DFT results

When the barium lanthanum palladium oxide BaLa2PdO5 in P4/mbm, no. 127 is calculated with r2SCAN meta-GGA, the heat capacity at 50 K and constant volume is 50.4 J/(mol K), the heat capacity at 100 K and constant volume is 108.0 J/(mol K), the heat capacity at 200 K and constant volume is 167.4 J/(mol K), the heat capacity at 298 K and constant volume is 191.7 J/(mol K), the heat capacity at 600 K and constant volume is 215.1 J/(mol K) and the heat capacity at 1000 K and constant volume is 220.5 J/(mol K).

We ran r2SCAN+rVV10 on the cesium neptunium tin sulfide Cs3Np3SnS8 in R-3m, no. 166 and found that its E_above_hull is 52 meV per atom, its cohesive energy is 4.65 eV per atom, its DOS at E_F is 0.32 per eV per atom, its band-structure Sommerfeld coefficient γ_band is 11.2 mJ/(mol K²), its density ρ is 5.27 g/cm^3 and its formation energy with SOC is -1.611 eV per atom.

When intermetallic Ag3ZnGa2 in Pmmn, no. 59 is calculated with r2SCAN meta-GGA, the E_above_hull is 39 meV per atom, the cohesive energy is 2.62 eV per atom, the DOS at E_F is 0.27 per eV per atom, the band-structure Sommerfeld coefficient γ_band is 3.78 mJ/(mol K²) and the density ρ is 8.85 g/cm^3.

We ran PBEsol+DMFT on Co2Ag2Cu3 in R3m and found that its Sommerfeld coefficient γ is 94.29 mJ/(mol K²).

When intermetallic La4RuAg in F-43m, no. 216 is calculated with r2SCAN meta-GGA, the E_above_hull is 19 meV per atom, the cohesive energy is 4.41 eV per atom, the DOS at E_F is 0.92 per eV per atom, the band-structure Sommerfeld coefficient γ_band is 13.08 mJ/(mol K²) and the density ρ is 7.28 g/cm^3.

When the niobium cobalt silicide NbCo3Si2 in P4/mmm, no. 123 (in the unit cell of NbCo3Ge2) is calculated with PBEsol+DMFT, the Sommerfeld coefficient γ is 20.532 mJ/(mol K²).

We ran r2SCAN meta-GGA on the lanthanum manganese germanide LaMn2Ge2 in I4/mmm, no. 139 and found that its crystal density (300 K) is 6.55 g/cm^3, its static bulk modulus is 78 GPa, its incompressibility at 0 K is 77 GPa, its incompressibility at room temperature is 75 GPa, its C_p(300 K) is 122.0 J/(mol K) and its gravimetric heat capacity (T = 300 K) is 0.310 J/(g K).

We ran r2SCAN+rVV10 on Br5La4N in C2/m, no. 12 and found that its E_above_hull is 35 meV per atom, its cohesive energy is 4.87 eV per atom, its DOS at E_F is 0.08 per eV per atom, its band-structure Sommerfeld coefficient γ_band is 2.0 mJ/(mol K²) and its density ρ is 5.53 g/cm^3.

When intermetallic Sc4Rh2CuIn in R-3m, no. 166 is calculated with r2SCAN meta-GGA, the E_above_hull is 85 meV per atom, the cohesive energy is 4.83 eV per atom, the DOS at E_F is 0.55 per eV per atom, the band-structure Sommerfeld coefficient γ_band is 10.40 mJ/(mol K²) and the density ρ is 6.48 g/cm^3.

We ran PBEsol+DMFT on the hafnium titanium carbide Hf3TiC4 in Pm-3m, no. 221 and found that its Sommerfeld coefficient γ is 2.544 mJ/(mol K²).

We ran r2SCAN meta-GGA on La2AgMnSe5 in Cmcm and found that its E_above_hull is 75 meV per atom, its cohesive energy is 4.45 eV per atom, its DOS at E_F is 0.27 per eV per atom, its band-structure Sommerfeld coefficient γ_band is 5.85 mJ/(mol K²) and its density ρ is 6.34 g/cm^3.

We ran r2SCAN meta-GGA on intermetallic ZrPtAl2 in Cmcm, no. 63 and found that its E_above_hull is 30 meV per atom, its cohesive energy is 5.62 eV per atom, its DOS at E_F is 0.32 per eV per atom, its band-structure Sommerfeld coefficient γ_band is 3.00 mJ/(mol K²), its density ρ is 8.26 g/cm^3 and its formation energy with SOC is -0.981 eV per atom.

When AsSeY2 in Pmmn, no. 59 is calculated with PET-OMAD-S (machine-learned potential), the minimum optical phonon frequency ω_min at the Γ point (imaginary modes negative) is 76.75 cm-1, the average linear thermal expansion coefficient at room temperature is 11.51 ppm/°C, the overall Grueneisen parameter (T = 300 K) is 1.643, the Cp (300 K) is 96.80 J/(mol K) and the third-law entropy at 298.15 K is 140.20 J/(mol K).

When CN4Ta3V2 in P3m1, no. 156 is calculated with PBEsol+DMFT, the Sommerfeld coefficient γ is 8.58 mJ/(mol K²).

We ran r2SCAN meta-GGA on intermetallic BaPdPtAl2 in P4/nmm, no. 129 and found that its E_above_hull is 71 meV per atom, its cohesive energy is 4.65 eV per atom, its DOS at E_F is 0.56 per eV per atom, its band-structure Sommerfeld coefficient γ_band is 6.60 mJ/(mol K²), its density ρ is 7.75 g/cm^3 and its formation energy with SOC is -0.841 eV per atom.

When the holmium platinum arsenide HoPtAs in P63/mmc, no. 194 is calculated with r2SCAN meta-GGA (remark: 4f levels left out), the E_above_hull is 0.0 meV per atom, the DOS at E_F is 0.21 per eV per atom, the band-structure Sommerfeld coefficient γ_band is 1.50 mJ/(mol K²), the density ρ is 12.16 g/cm^3 and the formation energy with SOC is -1.358 eV per atom.

We ran r2SCAN meta-GGA on intermetallic MgTiFe4 in F-43m, no. 216 and found that its E_above_hull is 84 meV per atom, its cohesive energy is 4.20 eV per atom, its DOS at E_F is 1.09 per eV per atom, its band-structure Sommerfeld coefficient γ_band is 15.42 mJ/(mol K²) and its density ρ is 6.03 g/cm^3.

We ran PBEsol+DMFT on Co3Ni in P-6m2 and found that its Sommerfeld coefficient γ is 53.68 mJ/(mol K²).

We ran r2SCAN meta-GGA on intermetallic Fe3Pd2Pt2 in C2/m, no. 12 and found that its E_above_hull is 51 meV per atom, its cohesive energy is 5.01 eV per atom, its DOS at E_F is 0.61 per eV per atom, its band-structure Sommerfeld coefficient γ_band is 10.08 mJ/(mol K²), its density ρ is 12.99 g/cm^3 and its formation energy with SOC is -0.203 eV per atom.

We ran r2SCAN meta-GGA on BaZn2Sn2 in P4/nmm and found that its V(300 K) is 26.03 Å^3/atom, its crystal density (300 K) is 6.45 g/cm^3, its static bulk modulus is 50 GPa, its incompressibility at 0 K is 50 GPa, its incompressibility at room temperature is 47 GPa and its C_p(300 K) is 126.5 J/(mol K). As measured, BaZn2Sn2 (P4/nmm) has a volume of 24.92 Å³/atom (diffraction) and a density of 6.63 g/cm³ (CaBe2Ge2 type, measured density).

When intermetallic TiMn2Al in P4/mmm, no. 123 is calculated with PBEsol+DMFT, the Sommerfeld coefficient γ is 50.24 mJ/(mol K²).

We ran r2SCAN meta-GGA on CaBe2P2 in P-3m1 and found that its minimum optical phonon frequency ω_min at the Γ point (imaginary modes negative) is 153.2 cm-1, its average linear thermal expansion coefficient at room temperature is 9.927 ppm/°C, its linear thermal expansivity normal to the c-axis at room temperature is 9.684 ppm/°C, its c-axis coefficient of thermal expansion (CTE) at room temperature is 10.41 ppm/°C, its overall Grueneisen parameter (T = 300 K) is 1.218 and its Cp (300 K) is 102.25 J/(mol K).

When intermetallic Sr2Ni5Cu5 in Pmmm, no. 47 is calculated with r2SCAN meta-GGA, the E_above_hull is 43 meV per atom, the cohesive energy is 3.86 eV per atom, the DOS at E_F is 0.60 per eV per atom, the band-structure Sommerfeld coefficient γ_band is 17.0 mJ/(mol K²) and the density ρ is 7.39 g/cm^3.

When the hafnium iron selenide Hf6FeSe2 in P-62m, no. 189 is calculated with PBEsol+DMFT, the Sommerfeld coefficient γ is 12.969 mJ/(mol K²).

We ran r2SCAN meta-GGA on byströmite (MgO6Sb2) and found that its heat capacity at 50 K and constant volume is 13.5 J/(mol K), its heat capacity at 100 K and constant volume is 51.3 J/(mol K), its heat capacity at 200 K and constant volume is 118.8 J/(mol K), its heat capacity at 298 K and constant volume is 159.3 J/(mol K), its heat capacity at 600 K and constant volume is 203.4 J/(mol K) and its heat capacity at 1000 K and constant volume is 216.9 J/(mol K).

When amorphous Si36N34H30 at 2.530 g/cm³ is calculated with r2SCAN+rVV10 (remark: a learned potential made the glass), the lattice vibrational entropy at room temperature is 1.113 k_B per atom and the E_ZPE is 146 meV per atom.

When intermetallic TaFeRh2 in P4/mmm, no. 123 is calculated with r2SCAN meta-GGA, the E_above_hull is 16 meV per atom, the cohesive energy is 6.33 eV per atom, the DOS at E_F is 0.41 per eV per atom, the band-structure Sommerfeld coefficient γ_band is 3.84 mJ/(mol K²), the density ρ is 12.93 g/cm^3 and the formation energy with SOC is -0.461 eV per atom.

We ran PBEsol+DMFT on VFe in Imma and found that its Sommerfeld coefficient γ is 10.834 mJ/(mol K²).

We ran r2SCAN meta-GGA on the yttrium cobalt silicide YCo3Si2 in P6/mmm, no. 191 and found that its E_above_hull is 46 meV per atom, its cohesive energy is 5.19 eV per atom, its DOS at E_F is 0.40 per eV per atom, its band-structure Sommerfeld coefficient γ_band is 5.64 mJ/(mol K²) and its density ρ is 6.67 g/cm^3.

When Cu3S2TaTe2 in Cmm2, no. 35 is calculated with DFT (PBEsol), the minimum optical phonon frequency ω_min at the Γ point (imaginary modes negative) is 66.39 cm-1, the average linear thermal expansion coefficient at room temperature is 11.93 ppm/°C, the overall Grueneisen parameter (T = 300 K) is 0.857, the Cp (300 K) is 187.92 J/(mol K) and the third-law entropy at 298.15 K is 280.56 J/(mol K).

We ran r2SCAN meta-GGA on Sc2AlN3 in P-3m1 and found that its minimum optical phonon frequency ω_min at the Γ point (imaginary modes negative) is 186.3 cm-1, its average linear thermal expansion coefficient at room temperature is 7.667 ppm/°C, its linear thermal expansivity normal to the c-axis at room temperature is 7.588 ppm/°C, its c-axis coefficient of thermal expansion (CTE) at room temperature is 7.824 ppm/°C, its overall Grueneisen parameter (T = 300 K) is 1.813 and its Cp (300 K) is 109.98 J/(mol K).

We ran r2SCAN meta-GGA on the indium phosphide InP3 in R-3m, no. 166 and found that its cohesive energy is 3.28 eV per atom, its DOS at E_F is 0.10 per eV per atom, its band-structure Sommerfeld coefficient γ_band is 1.00 mJ/(mol K²) and its density ρ is 4.23 g/cm^3.